Pd<sub>4</sub>Pt<sub>2</sub>Ge<sub>3</sub> (space group #38) / BEEF-vdW / near-Fermi-level density of states (DOS, window half-width ≈ 0.4 eV) 0.254 states/eV per atom
chalcopyrite CuInSe<sub>2</sub> (space group #122) / PBEsol+D3 / volume per atom 24.0 Å^3/atom [measured: volume 24.30 Å³/atom (293 K, diffraction)]
Hf<sub>6</sub>CrSi<sub>2</sub> (space group #189) / r2SCAN / average net Bader charge per Hf atom 0.98 e / average net Bader charge per Cr atom -1.82 e / average net Bader charge per Si atom -2.02 e
NaRuO<sub>3</sub> (space group #62) / HSE06 / formation energy from the elements -1.19 eV per atom
AlAsS<sub>4</sub> (space group #112) / r²SCAN+rVV10 / effective mass of electrons in the (001) plane 1.7 m_e / effective mass of electrons along the crystallographic c axis 0.97 m_e
LaMoO<sub>4</sub> (space group #63) / r²SCAN+U / highest phonon frequency ω<sub>max</sub> 897 cm^-1 / first moment of the normalized phonon density of states 335 cm^-1 / Debye temperature θ<sub>D</sub> from the average phonon frequency 643 K / largest gap in the phonon spectrum 31 cm^-1 / zero-point energy (ZPE) 62.3 meV per atom / isochoric specific heat capacity (298 K) 0.392 kJ/(kg K)
CsAgPb<sub>2</sub>Cl<sub>6</sub> (space group #1) / r²SCAN+rVV10 / calculated minimum vertical band gap in the presence of SOC 2.37 eV
KNa<sub>4</sub>CuO<sub>2</sub>Te (space group #123) / r2SCAN / electric field gradient (EFG) V<sub>zz</sub> at potassium nuclei -1.91 ×10²¹ V/m² / η<sub>Q</sub>(K) 0.00 / K quadrupolar coupling constant C<sub>Q</sub> (absolute value) 2.79 MHz / highest K NQR frequency 1.40 MHz / electric field gradient (EFG) V<sub>zz</sub> at sodium nuclei -2.47 ×10²¹ V/m² / η<sub>Q</sub>(Na) 0.10
Na2BeSiO4 (space group P21/c), interstitial Si / r²SCAN with HSE06 band edges / number of unpaired electrons (q = +4) 0.00 / number of unpaired electrons (q = +2) 0.00 / number of unpaired electrons (q = 0) 0.00 / number of unpaired electrons (q = -1) 1
NaYIn<sub>2</sub>Br<sub>6</sub> (space group #146) / HSEsol / calculated direct gap E<sub>g</sub>,dir 4.151 eV
Ti3Mo (space group R-3m), double counting: fixed, bands: r2scan, kelvin: 600 / r²SCAN+DMFT at 600 K with a fixed double counting / proportion of states on the magnetic ions at the poorer edge of the DMFT band gap, defined as 0 if the gap is absent or set by a broad band 0.00 %
Cd<sub>3</sub>HgSe<sub>4</sub> (110) (space group #26), 11.3-Å-thick slab / vdW-DF-cx / VBM depth below vacuum 5.70 eV
CeRh<sub>2</sub>As<sub>2</sub> (space group #129) / r2SCAN / density of states at the Fermi energy 0.61 per eV per atom
TiPd<sub>4</sub>Ge<sub>3</sub> (space group #139) / HSE06 / formation energy from the elements -0.52 eV per atom
CsYP2Se5S2 (space group C2) / r²SCAN+rVV10 shifted to the HSE06 gap / n (λ = 589 nm, E at 10° to c) 2.38 / refractive index n<sub>b</sub> at 589 nm 2.49 / refractive index nearly perpendicular to (100) at a wavelength of 589 nm 2.58
Sc3GaS6 (space group Cmc21) / r2SCAN / electric field gradient (EFG) V<sub>zz</sub> at gallium nuclei -3.45 ×10²¹ V/m² / η<sub>Q</sub>(Ga) 0.56 / Ga quadrupolar coupling constant C<sub>Q</sub> (absolute value) 14.3 MHz / highest Ga NQR frequency 7.50 MHz
MgSiN<sub>2</sub>(010)/CuAu(101) interface / r²SCAN+rVV10 / separation between the metal and substrate slabs 2.00 Å
BaTiS<sub>3</sub> (space group #62) / r²SCAN shifted to the HSE06 gap / calculated absorption onset energy minus bandgap 0.13 eV / absorption threshold for vertical transitions at α = 10 μm⁻¹ 1.18 eV / direct contribution to the absorption coefficient at 589 nm 30 per μm / theoretical maximum power conversion efficiency of a 0.5 μm thick solar cell from direct absorption 20.9 %
Ca<sub>2</sub>N<sub>2</sub>F (space group #15), hole-type charge carriers / HSE06 + spin-orbit coupling / 300 K Seebeck coefficient when doped to 1e+18 carriers per cubic centimeter 0 uV/K / 300 K Seebeck coefficient when doped to 1e+19 carriers per cubic centimeter 0 uV/K / 300 K Seebeck coefficient when doped to 1e+20 carriers per cubic centimeter 0 uV/K / 300 K Seebeck coefficient when doped to 1e+21 carriers per cubic centimeter 0 uV/K
BaCu2Sb2 (space group I4/mmm) / r2SCAN / average Bader volume per Ba atom 26.9 Å^3 / average Bader volume per Cu atom 16.6 Å^3 / average Bader volume per Sb atom 30.6 Å^3
Ag3PS4 (space group Pmn21) / PBEsol / lowest q = 0 optical phonon frequency ν<sub>opt</sub> (minus sign if imaginary) 30.16 cm^-1
C<sub>7</sub>BrF<sub>4</sub>N (space group #33), at a pressure of 2 GPa / PET-OMAD-S+D3(BJ) (machine-learned potential) / volume per atom 12.2 Å^3/atom [measured: C7BrF4N (Pna21) at ambient pressure: volume 14.34 Å³/atom (180 K, diffraction)]
CrFe2AuN (space group P4/mmm) / PET-OMat-S (machine-learned potential) (remark: without LO-TO splitting) / ω<sub>max</sub>(Γ) 564 cm^-1
LiAgIn<sub>2</sub>Se<sub>4</sub> (space group #82) / r²SCAN+rVV10 / elastic tensor component C<sub>16</sub> 0.6 GPa
Sr2MnGaS5 (space group P1) / HSE06 / calculated minimum direct band gap 1.31 eV
MgZn<sub>4</sub>InAlO<sub>8</sub> (space group #6) / r2SCAN / density of states effective mass of holes m<sub>dh</sub> 2.71 m_e / electron effective mass in the heaviest direction 0.47 m_e / vertical energy gap from the conduction band edge to the next band up 1.11 eV / effective hole mass m<sub>h</sub>* along the direction of smallest mass 1.22 m_e
VRuO4 (space group Cmmm), on the lattice of TaRuO4 / PBEsol (remark: doubtful) / lowest q = 0 optical phonon frequency ν<sub>opt</sub> (minus sign if imaginary) -358.1 cm^-1
Ta<sub>2</sub>MoSe<sub>6</sub> (space group #12) / r²SCAN+rVV10 / G-modulus 24.2 GPa / elastic modulus (E) 60.9 GPa / lateral contraction ratio ν 0.26 / ρ<sub>calc</sub> 7.79 g/cc / bulk modulus (K) 36.1 GPa / elastic anisotropy index Aᵁ 4.7
La<sub>2</sub>Fe<sub>5</sub>Si<sub>4</sub> (space group #69) / r2SCAN / saturation magnetic polarisation J<sub>s</sub> 0.15 T / degree of spin polarisation at the Fermi energy -11 %
SiBON glass (31.8 at.% Si, 2.8 at.% B, 60.9 at.% O and 4.6 at.% N) / r²SCAN with HSE06's shift (remark: a learned potential made the glass) / calculated band gap energy by the Tauc method 7.367 eV / n(633 nm) 1.488
Sr<sub>2</sub>Fe<sub>2</sub>OS<sub>2</sub>H<sub>2</sub> (space group #139) / PBEsol / near-Fermi-level density of states (DOS, window half-width ≈ 0.2 eV) 0.540 states/eV per atom / spin polarisation in the vicinity of the Fermi level -26.12 % / largest on-site spin moment 2.864 μB
AuI (space group P42/ncm) / r²SCAN+rVV10 / in-plane (ab) hole effective mass 0.42 m_e / hole effective mass along the c axis 3.2 m_e